beta-LiAl (Fd-3m): calculated and measured properties

Band gap: calculated: DFT-PBE 0.00 eV; RPBE+SOC 0.00 eV; DFT (LDA) 0.00 eV; DFT (r2SCAN) 0.00 eV; HSE12 0.00 eV; PBE+D4 0.00 eV; SCAN 0.00 eV; LDA (VWN) 0.00 eV; DFT-PBEsol 0.00 eV; hybrid DFT (HSE06) 0.00 eV; optB86b-vdW 0.00 eV; SOGGA 0.00 eV; PBEsol+SOC 0.00 eV; PW91 0.00 eV | lab: 0 eV (NaTl type, metallic, no gap)
Resistivity at 300 K: calculated: DFT (r2SCAN) 39.29 μΩ cm; DFT-PBEsol 35.23 μΩ cm | lab: 27 μΩ cm (295 K); 10 μΩ cm (NaTl type, approximate value); 21 μΩ cm (295 K)
Entropy at 300 K: calculated: PET-OMAD-S (machine-learned potential) 46.28 J/(K mol LiAl); DFT-PBEsol 45.62 J/(K mol LiAl) | lab: 46.9 J/(mol K) (standard entropy, 298 K)